Simulation summary

[hybrid DFT (HSE06)] CaFe2O4-type BaEr2O4 (remark: 4f levels left out): calculated minimum direct band gap = 4.79 eV
[hybrid DFT (HSE06)] I6Li2Se (R-3, No. 148): calculated minimum direct band gap = 2.31 eV, calculated band gap including spin-orbit coupling = 1.97 eV, calculated smallest same-k valence-to-conduction gap with SOC = 2.03 eV
[GW (G0W0@r²SCAN)] CsYZnSe3 (cesium yttrium zinc selenide) (Cmcm, No. 63): calculated minimum direct band gap = 3.82 eV, Z_VBM = 0.78, QP weight at the CBM = 0.80, calculated band gap including spin-orbit coupling = 3.72 eV, calculated smallest same-k valence-to-conduction gap with SOC = 3.73 eV [experimental value: band gap = 2.41 eV (orthorhombic, single crystal, (010) face), band gap = 2.29 eV ((001) face, optical)]
[r²SCAN+rVV10] C18H16BrNO2 (P-1, No. 2): calculated minimum direct band gap = 3.05 eV